{"compound": "HgInPTe", "space_group": "R3m", "system": "on the lattice of HgInPSe", "method": "HSE06", "calculated minimum vertical band gap [eV]": 0.551}
{"compound": "Ca2InTaO6", "space_group": "P21/c", "method": "r2SCAN", "electric field gradient Vzz at Ca [×10²¹ V/m²]": -2.51, "calcium electric field gradient (EFG) asymmetry parameter": 0.38, "Ca NQCC (absolute value) [MHz]": 2.48, "highest ν_NQR(Ca) [MHz]": 0.523, "electric field gradient Vzz at In [×10²¹ V/m²]": -2.04, "indium electric field gradient (EFG) asymmetry parameter": 0.97}
{"compound": "BaPPtZn2", "space_group": "I4mm", "method": "r2SCAN", "CIELAB lightness": 69, "a*": 2, "CIELAB b*": -6, "C* value in CIELAB color space": 6}
{"compound": "WAlO4", "space_group": "C2/m", "system": "+2% biaxial strain in the (100) plane", "method": "r2SCAN", "volume per atom [Å3/atom]": 10.1, "measured": "unstrained WAlO4 (C2/m): volume 9.78 Å³/atom (diffraction)"}
{"compound": "1212-type Ba2Cu2O7PrTl", "method": "r2SCAN", "remark": "4f levels left out", "energy above hull (E_hull) [meV/atom]": 0.0, "volumetric mass density [g/cm^3]": 7.43, "total moment (4f moments not included) [μB per formula unit]": 0.00, "formation energy E_f calculated with spin–orbit coupling (SOC) [eV/atom]": -2.004}
{"compound": "CsCeS2", "space_group": "P63/mmc", "method": "r²SCAN+rVV10", "net spin moment [μB/atom]": 0.25}
{"compound": "Ba4SnSb4", "space_group": "P42/nmc", "method": "r²SCAN+rVV10", "one-dimensional rms displacement of Ba atoms at 298 K [Å]": 0.125, "one-dimensional rms displacement of Sn atoms at 298 K [Å]": 0.108, "one-dimensional rms displacement of Sb atoms at 298 K [Å]": 0.123}
{"compound": "Ir2KNiS6", "space_group": "P-31m", "method": "r2SCAN", "remark": "the magnetic order is undecided", "maximum on-site magnetic moment [μB]": 0.27, "saturation magnetisation μ_0M_s [T]": 0.05, "absolute value of the spin polarization at EF [%]": 86, "min(E_non-FM) − EFM [meV per magnetic atom]": -2}
{"compound": "W2Mo5", "space_group": "C2/m", "method": "r2SCAN", "elastic stiffness constant C44 [GPa]": 118, "elastic stiffness constant C55 [GPa]": 136, "elastic stiffness constant C66 [GPa]": 119, "elastic stiffness constant C15 [GPa]": -24.5, "elastic stiffness constant C25 [GPa]": 0.7, "elastic stiffness constant C35 [GPa]": 24.6}
{"compound": "Au3Rb2", "space_group": "Immm", "method": "r2SCAN", "electric field gradient Vzz at Rb [×10²¹ V/m²]": -5.00, "rubidium electric field gradient (EFG) asymmetry parameter": 0.31, "Rb NQCC (absolute value) [MHz]": 16.2, "highest ν_NQR(Rb) [MHz]": 8.21}
{"compound": "F5FrGe", "space_group": "Imma", "method": "r²SCAN with spin–orbit coupling", "spin-splitting energy ΔE (VB) [meV]": 0.00, "VB spin-splitting coefficient α [eV Å]": 0.00, "SOC-induced conduction-band spin splitting [meV]": 0.00, "spin-splitting parameter α of the conduction band [eV Å]": 0.00}
{"compound": "AgMgZn3", "space_group": "P21/m", "method": "r2SCAN", "resistivity–mean free path product along the worst axis [×10⁻¹⁶ Ω m²]": 15.7}
{"compound": "Pt14RhSb", "space_group": "Cmmm", "method": "r2SCAN", "optical absorption per unit volume of a small spherical particle in water between 400 and 700 nm [μm²/μm³]": 13, "optical absorption per unit volume of a small spherical particle in water between 700 and 1350 nm [μm²/μm³]": 2.2}
{"compound": "RbEr(SO4)2", "space_group": "P-3", "method": "r²SCAN shifted to the HSE06 gap", "ordinary refractive index at 589 nm": 1.56, "c-axis refractive index at 589 nm": 1.57}
{"compound": "CdIn6Rb", "space_group": "P4/mmm", "method": "r2SCAN", "imaginary part of the interband dielectric function at 0.5 eV": 110, "imaginary part of the interband dielectric function at 0.75 eV": 70, "imaginary part of the interband dielectric function at 1 eV": 41, "imaginary part of the interband dielectric function at 1.25 eV": 30, "imaginary part of the interband dielectric function at 1.5 eV": 27, "imaginary part of the interband dielectric function at 2 eV": 18}
{"compound": "F5Rb2Y", "space_group": "Pnma", "method": "r2SCAN", "electric field gradient Vzz at Rb [×10²¹ V/m²]": 3.48, "rubidium electric field gradient (EFG) asymmetry parameter": 0.63, "Rb NQCC (absolute value) [MHz]": 11.2, "highest ν_NQR(Rb) [MHz]": 5.99, "electric field gradient Vzz at Y [×10²¹ V/m²]": -5.92, "yttrium electric field gradient (EFG) asymmetry parameter": 0.15}
{"compound": "PSb3Sn2Zn2", "space_group": "C2", "method": "HSE06 with spin–orbit coupling", "300 K intrinsic carrier concentration [cm⁻³]": 7e+13, "600 K intrinsic carrier concentration [cm⁻³]": 5.9e+16, "900 K intrinsic carrier concentration [cm⁻³]": 8.5e+17}
{"compound": "AlSiSe", "space_group": "R-3m", "system": "electrons", "method": "r²SCAN with spin–orbit coupling", "(S²σ/τ)_max at T = 300 K [×10¹⁰ W/(m K² s)]": 12, "(S²σ/τ)_max at T = 600 K [×10¹⁰ W/(m K² s)]": 31, "(S²σ/τ)_max at T = 900 K [×10¹⁰ W/(m K² s)]": 53}
{"compound": "KScGe2Cl8", "space_group": "P-1", "method": "r²SCAN+rVV10", "electron m* at 11° relative to [1−1−1] [m₀]": 1.3, "electron m* at 22° relative to [111] [m₀]": 3.7, "electron m* at 10° relative to [01−1] [m₀]": 32}
{"compound": "Fe2Ni8Pd", "space_group": "C2/m", "method": "r2SCAN", "shear modulus μ [GPa]": 88.7, "Young's modulus (Y) [GPa]": 233, "Poisson's ratio": 0.31, "volumetric mass density [g/cm^3]": 9.25, "bulk modulus of elasticity [GPa]": 205, "universal anisotropy": 0.99}
{"compound": "Ti8CN7", "space_group": "Fm-3m", "system": "dilute Co solute", "method": "r2SCAN", "remark": "it replaces Ti; with a chemical potential of -2.24 eV for the replaced atom", "solution energy relative to the elemental solute [eV]": 1.57}
{"compound": "ordered Hf0.5Zr0.5O2", "system": "neutral V_O (on the site with bonds of Hf 2.12, Zr 2.15, Hf 2.24, Zr 2.26 Å), ordered ferroelectric, charge state 0", "method": "HSE06", "remark": "this method missed its lab check", "defect formation energy (DFE) w.r.t. one half of a free O2 molecule [eV]": 6.18}
{"compound": "Ba2MgS5Sn", "space_group": "Cmc21", "method": "r²SCAN+rVV10 and r²SCAN", "remark": "signs depend on the cell's orientation", "piezoelectric coefficient d15 [pC/N]": -21.3, "piezoelectric coefficient d24 [pC/N]": 13.9, "piezoelectric coefficient d31 [pC/N]": -3.9, "piezoelectric coefficient d32 [pC/N]": 8.5, "piezoelectric coefficient d33 [pC/N]": -0.6}
{"compound": "Al5Gd3O12 garnet (100) surface", "method": "r2SCAN", "remark": "may be polar", "surface formation energy [J/m2]": 2.39}